B3LYP gives YbVO4 (space group I41/amd) a theoretical band gap of 4.01 eV. As measured, it has an optical gap of 3.79 eV (at an unstated temperature, by optical absorption, on a single crystal). DSH gives CaOS (space group Imm2) a theoretical band gap of 3.91 eV. hybrid DFT (HSE06) predicts that Ni4P6Sr (space group C2/c) has a theoretical band gap of 0.60 eV. hybrid DFT (HSE06) predicts that AlCdGaSSe3 (space group P1) has a theoretical band gap of 2.95 eV.